Calculated properties

According to r2SCAN meta-GGA, V2PdPt3 [Pmm2] (remark: metallic, and in good metals electrons carry most of the heat) has a B/G ratio of 2.09, a longitudinal elastic wave velocity (v<sub>l</sub>) of 4.91 km/s, a transverse speed of sound of 2.65 km/s, a mean sound velocity v<sub>m</sub> of 2.96 km/s, a θ<sub>Debye</sub> of 362 K and a minimum lattice thermal conductivity of 0.96 W/m-K.

According to HSE06 with spin–orbit coupling, holes in lithium trititanate (Li<sub>2</sub>Ti<sub>3</sub>O<sub>7</sub>) [P2<sub>1</sub>/m] (remark: The holes are so heavy that they may hop rather than move in bands, which the calculation assumes) has a Seebeck coefficient at 600 K and a carrier concentration of 1e+18 cm⁻³ of 826 uV/K, a Seebeck coefficient at 600 K and a carrier concentration of 1e+19 cm⁻³ of 627 uV/K, a Seebeck coefficient at 600 K and a carrier concentration of 1e+20 cm⁻³ of 429 uV/K and a Seebeck coefficient at 600 K and a carrier concentration of 1e+21 cm⁻³ of 231 uV/K.

At the r2SCAN+rVV10 level, the (100) CuGa<sub>2</sub>AsTe<sub>2</sub> surface [I-4m2] (terminated by CuGa<sub>2</sub>AsTe<sub>2</sub> over CuGa<sub>2</sub>AsTe<sub>2</sub>) shows a filled surface-state position with respect to the VB maximum of 0.43 eV and an isotropic part of the surface stress tensor (positive for tension) of 0.6 N/m.

According to r2SCAN with spin–orbit coupling, BaSr<sub>2</sub>As<sub>4</sub> [Fdd2] (remark: The undoped crystal's own electrons and holes change the coefficient by 10 μV/K or more up to 10¹⁸ per cm³ at 600 K and up to 10¹⁹ at 900 K, and the second set's often at heavier doping and lower temperature too. Those values, of which some even have their sign reversed, hang on the gap, and on giving electrons and holes the same relaxation time. r2SCAN usually makes a gap too narrow. HSE06 gives these bands a gap of 1.11 eV) has an intrinsic Seebeck coefficient along the a axis at 600 K of -519 uV/K, an intrinsic Seebeck coefficient along the a axis at 900 K of -365 uV/K, a Seebeck coefficient along b at zero doping and T = 600 K of -460 uV/K, a Seebeck coefficient along b at zero doping and T = 900 K of -373 uV/K, an undoped thermopower at 600 K with ∇T along c of -169 uV/K and an undoped thermopower at 900 K with ∇T along c of -225 uV/K.

At the r2SCAN+U level, CoU<sub>2</sub>O<sub>6</sub> [P321] (at 300 K) shows a lattice thermal conductivity κ<sub>L</sub> of 5.0 W/m-K, a lattice contribution to thermal conductivity in the isotopically pure limit of 5.0 W/m-K, a phonon thermal conductivity for a grain size of 100 nm of 3.3 W/m-K, a lattice component of thermal diffusivity of 2.0 mm²/s, a C<sub>V</sub>/V of 2.55 MJ/(m³ K) and an anharmonic phonon linewidth as a percentage of phonon frequency (weighted by heat capacity) of 2.2.

At the r2SCAN+rVV10 level, ordered Sn<sub>0.5</sub>Ge<sub>0.5</sub>S [Pmn2<sub>1</sub>] shows an energy above hull (E<sub>hull</sub>) of 24 meV/atom, an energy of cohesion of 3.81 eV per atom, a mass density of 4.67 g cm⁻³ and a heat of formation with spin-orbit effects included of -0.385 eV per atom.

At the r2SCAN meta-GGA level, In2Ga [C2/m] shows a plasma energy of 9.57 eV, a r.m.s. Fermi speed of 14.8 ×10⁵ m/s, a resistivity–mean free path product (ρλ) of 8.23 ×10⁻¹⁶ Ω m², a minimum plasma frequency of 9.34 eV, a largest principal plasma frequency of 9.96 eV and an electrical resistivity times electron mean free path (ρ·λ) for transport along the best axis of 7.63 ×10⁻¹⁶ Ω m².

At the r2SCAN meta-GGA level, the (150) surface of WCoB3 [Cmcm] (no spin) shows an E<sub>vac</sub> − E<sub>F</sub> of 4.75 eV.

At the r2SCAN with spin–orbit coupling level, NiPd<sub>4</sub>Zn<sub>3</sub> [P4/mmm] shows an orbital contribution to the Ni magnetic moment with spins oriented along the c axis of 0.079 μ_B and a local orbital moment on Ni for spin quantisation along the a axis of 0.066 μ_B.

At the r2SCAN meta-GGA level, Ca<sub>3</sub>AgAl<sub>3</sub>Sn<sub>2</sub> [P-62m] shows a calculated energy band gap of 0.00 eV.

At the r2SCAN+rVV10 level, LiTl<sub>2</sub>HgCl<sub>5</sub> [Cmc2<sub>1</sub>] shows an energy above hull (E<sub>hull</sub>) of 24 meV/atom, an energy of cohesion of 2.80 eV per atom, a mass density of 5.60 g cm⁻³ and a heat of formation with spin-orbit effects included of -1.243 eV per atom.

According to PET-OMAD-S (machine-learned potential), Ga<sub>3</sub>NSb<sub>2</sub> [I-4m2] (on the lattice of In3NSb2) (remark: without LO-TO splitting) has a maximum zone-center phonon frequency (no LO-TO splitting) of 319 1/cm.

According to r2SCAN meta-GGA, Sc5HfZn4 [P4/mmm] has a DOS at the Fermi level of 0.82 per eV per atom.

At the r2SCAN meta-GGA level, VCr [Imma] shows an unscreened Drude ħω_p of 5.52 eV, an unscreened plasma energy (minimum over polarisation directions) of 4.72 eV, a lowest-energy plasmon of 10.52 eV, a solar-weighted absorptance of an optically thick sample of 40 %, a daylight transmittance of a 10 nm film of 15 % and a width of the hyperbolic region of 0.00 eV.

At the r2SCAN meta-GGA level, Na<sub>4</sub>ReO<sub>5</sub> [P-1] shows a Curie point temperature of 29 K, a mean-field critical temperature of 49 K, a Weiss temperature of 49 K, a spin wave (SW) bandwidth W<sub>SW</sub> of 47 meV, a D<sub>sw</sub> of 73 meV Å² and an exchange stiffness coefficient of 0.25 pJ/m.

According to r2SCAN+rVV10, Si(111) (Fd-3m) with a Li<sub>2</sub>PdO<sub>2</sub>(001) (Immm) overlayer, coincidence cell 4 has an ideal work of separation of 2.50 J/m^2, a minimum distance across the interface d<sub>min</sub> of 1.63 Å and an interface dipole potential step ΔV of -1.15 eV.

At the r2SCAN meta-GGA level, FePd<sub>4</sub>Cu [Cmmm] shows a μ_0M_s of 0.62 T and a spin polarization ratio at the Fermi level of -49 %.

At the r2SCAN with spin–orbit coupling level, electrons in the conduction band of zirconium pyroarsenate (ZrAs<sub>2</sub>O<sub>7</sub>) [C2/c] shows a Seebeck coefficient at 300 K and a carrier concentration of 1e+18 cm⁻³ of -555 uV/K, a Seebeck coefficient at 300 K and a carrier concentration of 1e+19 cm⁻³ of -361 uV/K, a Seebeck coefficient at 300 K and a carrier concentration of 1e+20 cm⁻³ of -186 uV/K and a Seebeck coefficient at 300 K and a carrier concentration of 1e+21 cm⁻³ of -60 uV/K.

At the r2SCAN meta-GGA level, Be on Ga's site next to Cd on Ga's site in wurtzite GaN [P63mc] shows an E<sub>bind</sub> for Be<sub>Ga</sub><sup>-</sup> + Cd<sub>Ga</sub><sup>0</sup> → (Be<sub>Ga</sub>-Cd<sub>Ga</sub>)<sup>-</sup> (energy released on pairing) of 0.20 eV and an E<sub>bind</sub> for Be<sub>Ga</sub><sup>-</sup> + Cd<sub>Ga</sub><sup>-</sup> → (Be<sub>Ga</sub>-Cd<sub>Ga</sub>)<sup>2-</sup> (energy released on pairing) of -0.37 eV.

According to r2SCAN meta-GGA, the (10-10) Zr<sub>5</sub>AgSn<sub>3</sub> surface [P6<sub>3</sub>/mcm] has a surface energy per unit area of 1.37 J/m^2.

According to HSE06 hybrid DFT, hexagonal lithium peroxide has a calculated direct band gap of 4.40 eV. Experiment gives Li2O2 (P63/mmc) an optical gap of 3.0 eV (powder, 295 K, UV/Vis diffuse reflectance).

According to DFT (PBEsol), In<sub>3</sub>Bi<sub>2</sub> [P-3m1] (on the lattice of In3Sb2) has a lowest optical phonon frequency at Γ (imaginary shown as negative) of 46.83 1/cm.

According to r2SCAN meta-GGA, monoclinic Li2Ba2US5 [C2/m, No. 12] (calculated at 600 K) has a median MFP of heat-carrying phonons of 16 nm, a median phonon group velocity (heat-carrying modes) of 2.0 km/s and a median phonon scattering time for heat-carrying modes of 7.2 ps.

According to r2SCAN+rVV10, ThBiSb [P4/nmm] has a DOS at the Fermi level of 0.32 per eV per atom.

At the HSE06 hybrid DFT level, Cs<sub>3</sub>F<sub>2</sub> [I4<sub>1</sub>md] shows a calculated energy band gap of 0.00 eV.

At the r2SCAN meta-GGA level, Sc<sub>5</sub>MnCu<sub>4</sub> [P4/mmm] shows an average volume per atom of 17.4 Å3/atom.

At the rVV10 level, NbW<sub>2</sub>Se<sub>6</sub> [Cm] shows a calculated energy band gap of 0.00 eV.

At the r2SCAN meta-GGA level, Ca<sub>2</sub>Pd<sub>5</sub>Ge<sub>2</sub> [P4/mmm] shows a Ca 3d projected DOS at the Fermi level (states/eV per Ca atom) of 0.33, a Pd 4d projected DOS at the Fermi level (states/eV per Pd atom) of 0.26, a Ge 4s projected DOS at the Fermi level (states/eV per Ge atom) of 0.060 and a Ge 4p projected DOS at the Fermi level (states/eV per Ge atom) of 0.64.

According to DFT (PBEsol), NaZnSH [R-3m] (on the lattice of NaZnSeH) has a lowest optical phonon frequency at Γ (imaginary shown as negative) of 51.16 1/cm, a direction-averaged optical dielectric constant of 4.589, a direction-averaged n(0) of 2.142 and a birefringence Δn (n<sub>e</sub> − n<sub>o</sub>) of -0.228.

According to r2SCAN+rVV10, TlLaI [P-3m1] has a formation enthalpy of -1.12 eV per atom.

According to r2SCAN meta-GGA, MgPdAu<sub>2</sub> [I-4m2] has a calculated energy band gap of 0.00 eV.

According to r2SCAN meta-GGA, La<sub>2</sub>Rh<sub>3</sub>Ga<sub>2</sub> [Cmcm] has an ε′(633 nm) of -1.4 and an imaginary permittivity ε″ at 633 nm of 24.